Simulation summary

[r2SCAN+U] BaFe4Sb2O12 [I4/m]: hole effective mass in the ab plane = 5.3 m₀, hole effective mass along [001] = 6.3 m₀
[DFT-r2SCAN] Cs2K2IrO6 [C2/m]: density-of-states mass of conduction electrons = 7.0 m₀, N_c at 300 K = 4.6e+20 per cm³, spacing of the two lowest conduction bands in the spin channel of the CBM = 0.00 eV, m_h* = 16 m₀, DOS effective mass m*_DOS (holes) = 16 m₀, effective valence band density of states (300 K) = 1.6e+21 per cm³
[r2SCAN+rVV10] Fr5CuSb2 [R-3m]: energy above the ground-state hull = 0.0 meV/atom, density = 6.49 g/cm^3, formation energy per atom including spin-orbit coupling = -0.453 eV/atom
[Boltzmann equation in r2SCAN+rVV10] Sc2TeS2 [P-3m1]: relative coherence contribution to the lattice thermal conductivity at 300 K (BTE, r2SCAN) = 1.00 %, lattice thermal conductivity anisotropy ratio κ_max/κ_min at 300 K (BTE, r2SCAN) = 4.62, 300 K lattice thermal conductivity (LTC) in the lowest-κ direction from r2SCAN Boltzmann transport calculations = 1.76 W/m·K, r2SCAN Boltzmann-equation mean phonon linewidth relative to frequency at 300 K = 1.20 %, r²SCAN+rVV10 κ_l,avg at T = 300 K = 6 W/m·K
[DFT-HSE06] NaBaCdSb [F-43m]: theoretical electronic band gap = 0.80 eV
[DFT-r2SCAN] HgTlCl, (100) surface slab, around 9 Å in thickness, indices relative to the ordered structure's axes: theoretical electronic band gap = 1.96 eV
[r2SCAN+rVV10] Cs3Rb2Cl3F2 [I4/mmm]: hole effective mass in the ab plane = 2.6 m₀
[DFT-r2SCAN] Na2MgPt2O6 [C2/m]: cohesive energy including spin-orbit coupling = 4.34 eV/atom
[r2SCAN+SOC] SiTe2 (silicon ditelluride) [I-42d] (remark: The undoped crystal's own electrons and holes change the coefficient by 10 μV/K or more up to 10¹⁸ per cm³ at 900 K, and the second set's often at heavier doping and lower temperature too. Those values hang on the gap, and on giving electrons and holes the same relaxation time. r2SCAN usually makes a gap too narrow. HSE06 gives these bands a gap of 1.35 eV): undoped Seebeck coefficient at 600 K in the density-of-states scattering model = 97 μV K⁻¹, undoped Seebeck coefficient at 900 K in the density-of-states scattering model = -58 μV K⁻¹
[r2SCAN shifted to the HSE06 gap] K4TcO5 [I4]: theoretical absorption onset relative to the band gap = 0.04 eV, photon energy hν at the 10 per micron onset of direct absorption = 2.33 eV, direct absorption coefficient at 589 nm = 0.00 per μm, ideal solar cell efficiency for a 0.5 μm thick absorber with direct absorption only = 5.6 %
[r2SCAN+rVV10] Cs5Rb3Br8 [R-3m]: hole effective mass in the ab plane = 2.7 m₀, hole effective mass along [001] = 2.6 m₀
[DFT-r2SCAN] Ti2Pt9Cu [P4/mmm]: G-modulus = 98.0 GPa, tensile modulus = 260 GPa, Poisson ratio = 0.33, density = 17.9 g/cm^3, inverse volume compressibility = 251 GPa, universal elastic anisotropy index = 0.24
[r2SCAN+rVV10] PdSe8Cl2 [Pbca]: hole effective mass along [001] = 1.8 m₀, hole effective mass along the a axis = 2.2 m₀, hole eff. mass (b direction) = 2.6 m₀
[DFT-r2SCAN] WNiPt2 [Pmmm]: 5d orbital population per W atom (occupied states) = 4.9, occupied W 5d band centre relative to E_F = -3.60 eV, 3d orbital population per Ni atom (occupied states) = 8.9, occupied Ni 3d band centre relative to E_F = -1.57 eV, 5d orbital population per Pt atom (occupied states) = 8.8, occupied Pt 5d band centre relative to E_F = -4.49 eV
[DFT-r2SCAN] TiFe12 [I4/mmm]: closest Fe–Fe contact distance = 2.36 Å, first-neighbor distance r(Ti–Fe) = 2.96 Å
[r2SCAN+rVV10] CaSc2Te4 [P2/m]: electron effective mass along the b axis = 0.29 m₀, electron effective mass along [101] = 0.36 m₀, electron effective mass along an axis tilted 2 degrees from [10−1] = 4.0 m₀
[r2SCAN+rVV10 with HSE06 band edges] I-42d silver indium sulfide (101)/Pna2_1 zinc chloride (010): ΔE_v (AgInS2 relative to ZnCl2) = 2.35 eV, ΔE_c (AgInS2 relative to ZnCl2) = -1.76 eV
[DFT-r2SCAN] PbCuAsO4 [P-1], T/K = 600: lattice component of thermal conductivity (κ_l) = 0.98 W/m·K, isotopically pure κ_ph = 0.98 W/m·K, lattice contribution to the thermal conductivity with 100 nm grains = 0.86 W/m·K, lattice heat diffusivity = 0.39 mm²/s, volumetric specific heat at constant volume = 2.49 MJ/(m³ K), heat-capacity-weighted anharmonic linewidth-to-frequency ratio in percent = 6.4
[DFT-r2SCAN] amorphous O60Sn20Zn20, C in an interstitial position, site-averaged, E_F at VBM, referenced to graphite (remark: the same calculation in HSE06 failed its lab check; a learned potential made the glass): defect formation enthalpy in charge state +4 = -3.71 eV, defect formation enthalpy in charge state +2 = -1.22 eV, defect formation enthalpy in charge state 0 = 2.36 eV
[r2SCAN with HSE06 band edges] TiAs2O7 [C2/c], Si on As's site, in the growth that favours it most: E_form at the VBM (q = 0) = 2.32 eV, E_form at the VBM (q = -1) = 3.36 eV
[DFT-r2SCAN] Sc3CoIr2Sn3 [P-62m]: ρλ product along the least favorable axis = 38.0 ×10⁻¹⁶ Ω m²
[r2SCAN+rVV10 with HSE06 band edges] P-43m copper niobium sulfide (100)/I-4 CZTS(001): ΔE_v (Cu3NbS4 relative to Cu2ZnSnS4) = -1.15 eV, ΔE_c (Cu3NbS4 relative to Cu2ZnSnS4) = 0.0999 eV
[DFT-r2SCAN] PdGaO2 [R-3m]: unscreened plasma energy of the conduction electrons = 3.89 eV, smallest principal value of unscreened ħω_p = 1.06 eV, energy of the lowest plasmon mode = 3.03 eV, interband absorption edge = 0.61 eV, photon-energy span of the clear window above the plasmon = 0.27 eV, percentage of solar radiation absorbed by an opaque slab = 59 %
[DFT-r2SCAN] Mg2ZrAu [Ama2]: E_form = -0.21 eV/atom
[rev-vdW-DF2] PbCl2-type calcium fluoride: maximum zone-center phonon frequency without the nonanalytic correction = 417 cm^-1 [observed: CaF2 (fluorite, Fm-3m): highest zone-centre phonon = 323 cm⁻¹ (single crystal, 300 K, Raman spectroscopy)]
[r2SCAN+U] BaCu4TiO(PO4)4 [P42_12]: EFG tensor eigenvalue V_zz for Ba = -8.11 ×10²¹ V/m², EFG asymmetry (Ba) = 0.65, abs(C_Q) for Ba = 46.3 MHz, highest-frequency Ba NQR line = 24.7 MHz, EFG tensor eigenvalue V_zz for Cu = -13.0 ×10²¹ V/m², EFG asymmetry (Cu) = 0.03
[DFT-r2SCAN] amorphous W80Si20 (remark: a learned potential made the glass; this method failed its lab check): total thermal conductivity (300 K) = 5.04 W/m·K, κ_e at 300 K = 4.51 W/m·K, lattice thermal conductivity κ_L at 300 K = 0.53 W/m·K
[r2SCAN+U and HSE06] Ba2Mg2MnF10 [C2/m]: band center of the strongest IR absorption = 502 cm^-1, intensity of the strongest IR band = 300 km/mol, total IR intensity = 3675 km/mol, frequency of the highest polar LO mode = 570 cm^-1
[r2SCAN+rVV10] Na5AgBr6 [C2/m]: first-neighbor distance r(Ag–Br) = 2.90 Å, first-neighbor distance r(Na–Br) = 2.93 Å
[DFT-r2SCAN] Sr4Zn2GaSi5 [P-6m2]: density of electronic states at ε_F = 0.33 per eV per atom
[DFT-PBEsol] NiP2 (nickel diphosphide) [Pnnm]: volume = 13.4 Å^3/atom [observed: NiP2 (C2/c): volume = 14.59 Å³/atom (diffraction)]
[DFT-r2SCAN] SmNiSi3 [Cmmm]: 5d orbital population per Sm atom (occupied states) = 2.5, occupied Sm 5d band centre relative to E_F = -2.86 eV, 3d orbital population per Ni atom (occupied states) = 8.9, occupied Ni 3d band centre relative to E_F = -2.69 eV, 3p orbital population per Si atom (occupied states) = 2.8, occupied Si 3p band centre relative to E_F = -3.64 eV